vdW-DF-cx predicts that TmPtOS₂Cl [No. 164] has a mean atomic volume of 18.5 Å3/atom.
PBEsol on HSE06 bands+SOC predicts that rutile SnO₂ (initially in the rutile phase) has a directionally averaged electron mobility at room temperature of 340.1 cm²/Vs, a basal-plane component of the electron mobility tensor at room temperature of 291.2 cm²/Vs and a μ_n (∥ c, T = 300 K) of 437.8 cm²/Vs. Measurements on it find an electron mobility of 255 cm²/(V s) (cassiterite, lattice mobility), an electron mobility of 240 cm²/(V s) (single crystal, 295 K, Hall mobility, Hall effect) and an electron mobility of 260 cm²/(V s) (single crystal, undoped).
r²SCAN+U gives PbFeO2F [P4mm] a density of 7.42 g/cm³ and an E_hull (compound itself excluded from the hull) of 43 meV/atom.
GGA-PBEsol gives rocksalt PbSe a ν (Hill average) of 0.268, a polycrystalline longitudinal elastic wave velocity v_l of 3.334 km/s, a S-wave velocity of the polycrystalline material of 1.877 km/s and an elastic-constant Debye temperature T_D of 203.8 K. When it is measured, the Poisson's ratio is 0.28, the longitudinal speed of sound is 3220 m/s (NaCl type), the transverse speed of sound is 1760 m/s (NaCl type) and the Debye temperature is 138 K (cubic, single crystal).
GGA-PBE predicts that Ba₂SrPbO [No. 123] (+1.2% isotropic strain within the (001) plane) has a lowest optical phonon frequency at Γ (imaginary shown as negative) of -59.43 cm-1.
DFT-LDA predicts that AuInI₄ [No. 166] (remark: doubtful: it includes the strain energy of another functional's geometry) has an E_f of -0.61 eV/atom.
GGA-PBE gives Na₃(BF₄)I₂ [No. 113] a mean atomic volume of 22.3 Å3/atom.
GGA-PBEsol predicts that AlAs (-2.4% isotropic strain within the (110) plane) has a bulk modulus K of 81 GPa. Experiment gives unstrained AlAs (zincblende, F-43m) a bulk modulus of 77 GPa.